Calculated properties

Within r2SCAN+U, SnFe2LaO6 in P1 (remark: without LO-TO splitting) is found to have a highest optical phonon frequency at Γ of 623 cm⁻¹.

RbAuTe in P63/mmc was studied in DFT (PBEsol) (remark: without LO-TO splitting), where its highest optical phonon frequency at Γ equals 118 cm⁻¹.

LuLaO3 in P6_3/mmc was studied in DFT (PBEsol) (remark: without LO-TO splitting), where its highest optical phonon frequency at Γ equals 585 cm⁻¹.

Within DFT (PBEsol), GaZn3La4 in R-3m (remark: without LO-TO splitting) is found to have a highest optical phonon frequency at Γ of 129 cm⁻¹.

Mn2FePb3 in Cmmm was studied in PET-OMat-S (machine-learned potential) (remark: without LO-TO splitting), where its highest optical phonon frequency at Γ equals 220 cm⁻¹.

Within DFT (PBEsol), Pd4HfLu3 in Cm (under uniaxial strain of +1.6% in the [001] direction, other dimensions fixed) (remark: without LO-TO splitting) is found to have a highest optical phonon frequency at Γ of 160 cm⁻¹.

AlCo7 in Fm-3m was studied in PET-OMat-S (machine-learned potential) (remark: without LO-TO splitting), where its highest optical phonon frequency at Γ equals 364 cm⁻¹.

Within DFT (LDA), beta-GaTe (remark: without LO-TO splitting) is found to have a highest optical phonon frequency at Γ of 291 cm⁻¹. In experiments on GaTe (P63/mmc), the highest zone-centre phonon is 287 cm⁻¹ (by Raman spectroscopy, on a film).

Within DFT (PBEsol), AgInTe2O8 in C2/m (+1.5% biaxial strain in the (001) plane) (remark: doubtful: it relaxed to a cell whose proportions differ from the given one's by over 8%; without LO-TO splitting) is found to have a highest optical phonon frequency at Γ of 785 cm⁻¹.

Within DFT (PBEsol), CuAg4Mg5 in P4/mmm (remark: without LO-TO splitting) is found to have a highest optical phonon frequency at Γ of 268 cm⁻¹.

Within EAM (force field), Pt3Pd in I4/mmm (remark: without LO-TO splitting) is found to have a highest optical phonon frequency at Γ of 184 cm⁻¹.

Within PET-OMat-S (machine-learned potential), VTa5 in P4/mmm (-1.5% [110] uniaxial strain) (remark: without LO-TO splitting) is found to have a highest optical phonon frequency at Γ of 194 cm⁻¹.

Ga2Sb in P6_3/mmc (+1.2% [0001] uniaxial strain) was studied in PET-OMAD-S (machine-learned potential) (remark: without LO-TO splitting), where its highest optical phonon frequency at Γ equals 131 cm⁻¹.

Within DFT (PBEsol), PbZnK2O4 in P2/m (at the lattice parameters of K2CdPbO4) (remark: without LO-TO splitting) is found to have a highest optical phonon frequency at Γ of 454 cm⁻¹.

Within SevenNet-0 (machine-learned potential), Al2Au2MgSr in P-3m1 (remark: without LO-TO splitting) is found to have a highest optical phonon frequency at Γ of 266 cm⁻¹.

Within DFT (r2SCAN), CaGe in Cmcm (remark: without LO-TO splitting) is found to have a highest optical phonon frequency at Γ of 224 cm⁻¹.

In2GaZnAu4Sr2 in C222 was studied in MACE-MPA-0 (machine-learned potential) (remark: without LO-TO splitting), where its highest optical phonon frequency at Γ equals 151 cm⁻¹.

Within GAM, ordered HgS0.25Te0.75 in P3m1 (remark: without LO-TO splitting) is found to have a highest optical phonon frequency at Γ of 204 cm⁻¹.

Co3Ag2Cu2 in R3m was studied in EAM (force field) (remark: without LO-TO splitting), where its highest optical phonon frequency at Γ equals 281 cm⁻¹.

Within DFT (PBEsol), K2ZnGeCl6 in R3 (remark: without LO-TO splitting) is found to have a highest optical phonon frequency at Γ of 344 cm⁻¹.

MgZn3O4 in P-43m was studied in DFT (r2SCAN) (remark: without LO-TO splitting), where its highest optical phonon frequency at Γ equals 548 cm⁻¹.

Within B3LYP, GeO2 in Pn-3m (remark: without LO-TO splitting) is found to have a highest optical phonon frequency at Γ of 1005 cm⁻¹. In the lab, GeO2 (rutile, P42/mnm) shows a highest zone-centre phonon of 870 cm⁻¹ (B2g Raman).

ordered In0.75Ga0.25Se in R3m (-1.6% [11-20] uniaxial strain) was studied in MACE-MPA-0+D3(BJ) (machine-learned potential) (remark: without LO-TO splitting), where its highest optical phonon frequency at Γ equals 255 cm⁻¹.

Within DFT (PBEsol), YCaSe2 in P4/mmm (remark: without LO-TO splitting) is found to have a highest optical phonon frequency at Γ of 232 cm⁻¹.